{"compound": "monoclinic Ag3Tl2BiO6", "space_group": "C2/m", "system": "+1.6% biaxial strain in the (100) plane", "method": "DFT-HSE06", "min. optical phonon freq. at Γ (imag. as negative) [cm^-1]": 28.25}
{"compound": "tetragonal V2WRh", "space_group": "P4/mmm", "method": "DFT-HSE06", "min. optical phonon freq. at Γ (imag. as negative) [cm^-1]": 131.7}
{"compound": "trigonal Hf2ZrSeTe5", "space_group": "P3m1", "method": "rVV10", "min. optical phonon freq. at Γ (imag. as negative) [cm^-1]": 18.01}
{"compound": "rhombohedral Al5P3BiSb", "space_group": "R3m", "method": "PET-OMat-S (machine-learned potential)", "min. optical phonon freq. at Γ (imag. as negative) [cm^-1]": 33.18}
{"compound": "Zn2GeO4", "space_group": "I-42m", "system": "on the lattice of Zn2SiO4", "method": "PET-OMat-S (machine-learned potential)", "min. optical phonon freq. at Γ (imag. as negative) [cm^-1]": 131.4}
{"compound": "monoclinic K2PbHfTe4", "space_group": "P2/m", "system": "at 2 GPa", "method": "BEEF-vdW", "min. optical phonon freq. at Γ (imag. as negative) [cm^-1]": 33.84}
{"compound": "β′-MoO3", "space_group": "P21/c", "system": "+4.5% shear strain between [010] and [001]", "method": "DFT-PBEsol", "min. optical phonon freq. at Γ (imag. as negative) [cm^-1]": 28.44, "mean clamped-ion dielectric constant": 6.164, "direction-averaged n(0)": 2.483, "lab value": "unstrained MoO3 (Pnma): electronic permittivity = 5 (300 K, average over directions), refractive index = 2.3"}
{"compound": "Bi2O2Te", "space_group": "I4/mmm", "system": "+1.6% biaxial strain in the (001) plane, other dimensions held", "method": "DFT-HSE06", "min. optical phonon freq. at Γ (imag. as negative) [cm^-1]": -41.68}
{"compound": "tetragonal Rb2SrMgBi2", "space_group": "P-4m2", "method": "DFT (LDA)", "min. optical phonon freq. at Γ (imag. as negative) [cm^-1]": 44.10}
{"compound": "Tl3In2Cl2Br3", "space_group": "Cm", "system": "+2.4% biaxial strain in the (001) plane", "method": "DFT-r2SCAN", "min. optical phonon freq. at Γ (imag. as negative) [cm^-1]": 22.25}
{"compound": "γ-CuTi-type TiAg", "method": "optB88-vdW", "min. optical phonon freq. at Γ (imag. as negative) [cm^-1]": 89.03}
{"compound": "trigonal ordered Cd0.75Hg0.25S0.25Te0.75", "space_group": "P3m1", "method": "DFT (LDA)", "min. optical phonon freq. at Γ (imag. as negative) [cm^-1]": 20.15}
{"compound": "tetragonal Nb4RuMo3", "space_group": "P4/mmm", "method": "PET-MAD-S 1.6 (machine-learned potential)", "min. optical phonon freq. at Γ (imag. as negative) [cm^-1]": 60.04}
{"compound": "Sn2PbSi", "space_group": "I-42d", "system": "+1% uniaxial strain along [110]", "method": "MACE-MPA-0 (machine-learned potential)", "min. optical phonon freq. at Γ (imag. as negative) [cm^-1]": 24.09}
{"compound": "hexagonal Sb2Te", "system": "+3% biaxial strain in the (0001) plane", "method": "DFT (LDA)", "min. optical phonon freq. at Γ (imag. as negative) [cm^-1]": 35.15}
{"compound": "monoclinic ordered CaHf0.5Zr0.5P2", "space_group": "P2/m", "method": "DFT-r2SCAN", "min. optical phonon freq. at Γ (imag. as negative) [cm^-1]": 88.57}
{"compound": "orthorhombic NbAuLi", "space_group": "Cmme", "system": "at 12 GPa", "method": "DFT-PBEsol", "min. optical phonon freq. at Γ (imag. as negative) [cm^-1]": 54.02}
{"compound": "cubic Na3AuO", "space_group": "Pm-3m", "method": "MACE-MPA-0 (machine-learned potential)", "min. optical phonon freq. at Γ (imag. as negative) [cm^-1]": 68.95}
{"compound": "tetragonal ordered Ta0.5Nb1.5Se", "space_group": "P4mm", "system": "-3% biaxial strain in the (001) plane", "method": "rVV10", "min. optical phonon freq. at Γ (imag. as negative) [cm^-1]": 53.70}
{"compound": "tetragonal ordered Ba0.5Sr0.5Te", "space_group": "P4/mmm", "method": "DFT-r2SCAN", "min. optical phonon freq. at Γ (imag. as negative) [cm^-1]": 45.11, "mean phonon thermal conductivity κph at a temperature of 300 K [W/m-K]": 5.658, "lattice thermal conductivity κ⊥ (normal to c) at 300 K [W/m-K]": 5.858, "lattice thermal conductivity parallel to c (300 K) [W/m-K]": 5.259, "average κL at 300 K (isotopically pure) [W/m-K]": 5.794}
{"compound": "tetragonal V2Fe3Al", "space_group": "P4/mmm", "method": "DFT-PBEsol", "min. optical phonon freq. at Γ (imag. as negative) [cm^-1]": 147.9}
{"compound": "orthorhombic AlGa2NAs2", "space_group": "Imm2", "system": "+1.5% uniaxial strain along [100]", "method": "SevenNet-l3i5 (machine-learned potential)", "min. optical phonon freq. at Γ (imag. as negative) [cm^-1]": 69.18}
{"compound": "triclinic LuMoO4F", "space_group": "P-1", "method": "DFT-HSE06", "min. optical phonon freq. at Γ (imag. as negative) [cm^-1]": 69.22}
{"compound": "monoclinic TaPt5", "space_group": "C2/m", "system": "-1.5% biaxial strain in the (001) plane", "method": "DFT-r2SCAN", "min. optical phonon freq. at Γ (imag. as negative) [cm^-1]": 102.0}
{"compound": "InGa2Se2", "space_group": "R3m", "method": "DFT-HSE06", "min. optical phonon freq. at Γ (imag. as negative) [cm^-1]": 55.40}
{"compound": "monoclinic Na2Li2SnO4", "space_group": "C2/m", "method": "MACE-MPA-0 (machine-learned potential)", "min. optical phonon freq. at Γ (imag. as negative) [cm^-1]": 134.4}
{"compound": "orthorhombic Mo2CoP", "space_group": "Amm2", "method": "DFT-PBEsol", "min. optical phonon freq. at Γ (imag. as negative) [cm^-1]": 129.7, "electron-phonon coupling constant λ": 0.234, "electronic mean free path ℓ at 300 K [nm]": 7.671}
{"compound": "tetragonal HfZr2GeO8", "space_group": "P-42m", "method": "DFT-PBEsol", "min. optical phonon freq. at Γ (imag. as negative) [cm^-1]": 125.0, "mean clamped-ion dielectric constant": 5.206, "direction-averaged n(0)": 2.282, "double refraction (ne − no)": -0.010}
{"compound": "Ni2GeO4", "space_group": "Fd-3m", "system": "at 16 GPa", "method": "DFT-r2SCAN", "min. optical phonon freq. at Γ (imag. as negative) [cm^-1]": 176.0}
{"compound": "rhombohedral ordered Sn0.1Ge0.9", "space_group": "R3m", "method": "DFT-r2SCAN", "min. optical phonon freq. at Γ (imag. as negative) [cm^-1]": 41.85}
{"compound": "Ti3Fe", "space_group": "P63/mmc", "method": "DFT-PBEsol", "min. optical phonon freq. at Γ (imag. as negative) [cm^-1]": -163.4}
{"compound": "chalcopyrite ZnSnP2", "space_group": "I-42d", "method": "DFT-r2SCAN", "min. optical phonon freq. at Γ (imag. as negative) [cm^-1]": 86.20, "mean phonon thermal conductivity κph at a temperature of 300 K [W/m-K]": 37.67, "lattice thermal conductivity κ⊥ (normal to c) at 300 K [W/m-K]": 37.12, "lattice thermal conductivity parallel to c (300 K) [W/m-K]": 38.77, "average κL at 300 K (isotopically pure) [W/m-K]": 43.23, "lab value": "thermal conductivity = 4.2 W/(m K) (polycrystal, 300 K, flash thermal diffusivity)"}